Electron affinity
- sodium (Na): 53 kJ/mol
- nickel (Ni): 112 kJ/mol